BaLaNi4Si2 [P-6m2, No. 187] was studied in DFT-r2SCAN, where its nearest neighbours (Ni–Si) equals 2.36 Å, its nearest neighbours (La–Ni) equals 2.87 Å and its nearest neighbours (Ba–Ni) equals 3.19 Å. AlPTe4 [P-42c, No. 112] (T = 300 K) was studied in r2SCAN+rVV10, where its frequency below which heat is carried (50%) equals 23 cm-1 and its frequency below which heat is carried (90%) equals 104 cm-1. the A15 Ti3Ir (3 2 1) surface was studied in DFT-r2SCAN, where its work function equals 3.7 eV. Within DFT-HSE06, gallium sesquitelluride [Cc, No. 9] is found to have a volume of 32 Å³/atom. Within DFT-HSE06, As on C's site next to interstitial H in C [Fd-3m] is found to have a binding energy (positive if they attract) (As_C(+1) + H_i(0) → As_C–H_i(+1)) of -0.31 eV and a binding energy (positive if they attract) (As_C(+1) + H_i(-1) → As_C–H_i(0)) of 1.12 eV. Within r2SCAN + SOC, CuMnS2 [I-42d, No. 122] is found to have an orbital moments (spins along c, Cu) of 0.025 μB and an orbital moments (spins along a, Cu) of 0.025 μB. Within r2SCAN+U, NiWO4 [P2/c] is found to have a Neel temperature of 31 K, a mean field temperature of 43 K, a Curie Weiss temperature of -17 K, a magnon bandwidth of 17 meV, a fastest magnon speed of 5.9 km/s and a slowest magnon speed of 1.5 km/s. As measured, it has a Néel temperature of 67 K (wolframite) and a Curie-Weiss temperature of -91 K (along c, by magnetic susceptibility, on a single crystal). Within r2SCAN+rVV10, Ga2Te2Se [Cc] (at 300 K) is found to have a lattice thermal conductivity of 2.3 W/(m K), an isotopically pure lattice thermal conductivity of 2.3 W/(m K), a lattice thermal conductivity in 100 nm grains of 1.4 W/(m K), a lattice thermal diffusivity of 1.7 mm²/s, an isochoric heat capacity of 1.35 MJ/(m³ K) and a heat capacity weighted anharmonic linewidth percent of frequency of 1.2. The (0001) surface of CdO [P63/m] (5.6 Å film) was studied in vdW-DF2, where its surface ionization energy equals 6.1 eV. La2SeSF2 [P4mm, No. 99] (T = 600 K) was studied in DFT-r2SCAN, where its lattice thermal conductivity equals 1.7 W/(m K), its isotopically pure lattice thermal conductivity equals 1.7 W/(m K), its lattice thermal conductivity in 100 nm grains equals 1.5 W/(m K), its lattice thermal diffusivity equals 0.85 mm²/s, its isochoric heat capacity equals 2.05 MJ/(m³ K) and its heat capacity weighted anharmonic linewidth percent of frequency equals 5.7. Y3CuGeS7 [P6_3, No. 173] (T = 300 K) was studied in DFT-r2SCAN, where its frequency below which heat is carried in 100 nm grains (50%) equals 48 cm-1 and its frequency below which heat is carried in 100 nm grains (90%) equals 112 cm-1. Ag2CuSnTe4 [I-42m] was studied in r2SCAN+rVV10, where its bulk modulus equals 50 GPa. the TiSn2O6 (1 1 0) surface [P4_2/mnm, No. 136] was studied in DFT-r2SCAN, where its surface energy equals 1.0 J/m2. Within r2SCAN+rVV10, ScAgPo2 [P-3m1, No. 164] (T = 300 K) is found to have a lattice thermal conductivity of 1.0 W/(m K), an isotopically pure lattice thermal conductivity of 1.0 W/(m K), a lattice thermal conductivity in 100 nm grains of 0.85 W/(m K), a lattice thermal diffusivity of 0.71 mm²/s, an isochoric heat capacity of 1.44 MJ/(m³ K) and a heat capacity weighted anharmonic linewidth percent of frequency of 6.2. K2NpF6 [Immm, No. 71] was studied in r2SCAN+U, where its sizes of spin moments (with spin-orbit coupling, Np) equals 2.49 μB and its net spin moment (with spin-orbit coupling) equals 2.89 μB per formula unit. Within DFT-r2SCAN, RhB2 [Pmmn, No. 59] is found to have a formation energy of -0.1 eV/atom. Within DFT-r2SCAN, Zn2MnSe3 [Cc, No. 9] is found to have a hole mass (at 3° from a) of 1.1 m_e, a hole mass (along b) of 1.1 m_e and a hole mass (at 3° from the normal to the ab plane) of 2.8 m_e. Within DFT-r2SCAN, columbium carbide [Amm2, No. 38] is found to have a volume of 12 Å³/atom. Measurements on NbC (Fm-3m) find a volume of 11.16 Å³/atom (diffraction). Within DFT-r2SCAN, the 99Ru Mössbauer spectrum of ZrRuIn5 [P4/mmm] is found to have an isomer shift against Ru metal (Ru) of -0.66 mm/s, a quadrupole coupling (Ru) of 0.15 mm/s, a field gradient Vzz (Ru) of 1.92 ×10²¹ V/m² and a field gradient's asymmetry (Ru) of 0.00. Na2Cu2PuS4 [C2/m, No. 12] was studied in DFT-r2SCAN, where its net magnetic moment equals 0.0 μB/atom. Ti6Ga2N [P-3m1, No. 164] was studied in r2SCAN+D3(BJ)-ATM, where its density of states within about 0.2 eV of the Fermi level equals 0.930 states/eV per atom. Within DFT-r2SCAN, Ti2SiGeO8 [I-4m2, No. 119] is found to have a mean electron effective mass of 3.58 m_e. Within r2SCAN+rVV10, amorphous Ga19Si11Te51Se19 (remark: a learned potential made the glass) is found to have a density of 4.798 g/cm³, a Young's modulus of 20.626 GPa, a mean coordination of 2.813, a mean bond length of 2.568 Å and a formation energy of -0.214 eV/atom. Within DFT (LDA), the Ag4Cu (1 0 0) surface [Cmcm, No. 63] (4.0 Å thick film) is found to have a calculated band gap of 0.0 eV. Within optB88-vdW, C10H10Br4N2Pt [C2/m, No. 12] (remark: doubtful: it includes the strain energy of another functional's geometry) is found to have a formation energy of -0.2 eV/atom. Within r2SCAN+rVV10, B2 VTc(110) deposited on pyroxene-type BiGaO3(001) is found to have a shortest distance across of 1.83 Å and an interface dipole of -0.374 eV. SrLaIn2 [P4/mmm] was studied in DFT-r2SCAN, where its field gradient Vzz (Sr) equals 1.27 ×10²¹ V/m², its field gradient's asymmetry (Sr) equals 0.00, its quadrupole coupling size (Sr) equals 9.40 MHz, its highest NQR line (Sr) equals 1.57 MHz, its field gradient Vzz (La) equals -4.21 ×10²¹ V/m² and its field gradient's asymmetry (La) equals 0.00. MnPt3Se8 [R-3m, No. 166] (T = 300 K) was studied in r2SCAN+rVV10, where its lattice thermal conductivity within one 100 nm grain (a) equals 14 W/(m K), its lattice thermal conductivity within one 100 nm grain (b) equals 14 W/(m K) and its lattice thermal conductivity within one 100 nm grain (c) equals 0.93 W/(m K). the ZrCo2P2 (1 0 0) surface [I4/mmm, No. 139] (7.3 Å thick film) was studied in DFT-PBEsol, where its density of states within about 0.2 eV of the Fermi level equals 0.796 states/eV per atom and its largest spin moment on one atom equals 0.000 μB. Within SevenNet-0 (machine-learned potential), caesium tellurate [I4/mmm, No. 139] (remark: doubtful: it relaxed to a cell whose proportions differ from the given one's by over 8%) is found to have a formation energy of -1.3 eV/atom. The aluminum self-interstitial in ordered Ga0.25Al0.75P [P-43m, No. 215] was studied in r2SCAN with HSE06 band edges (remark: further charges may be stable), where its unpaired electrons (charge +3) equals 0.00, its unpaired electrons (charge +2) equals 1 and its unpaired electrons (charge +1) equals 0.00. Ti2Mo2S5Se3 [P3m1, No. 156] was studied in optB88-vdW (remark: doubtful: it includes the strain energy of another functional's geometry), where its formation energy equals -1.1 eV/atom.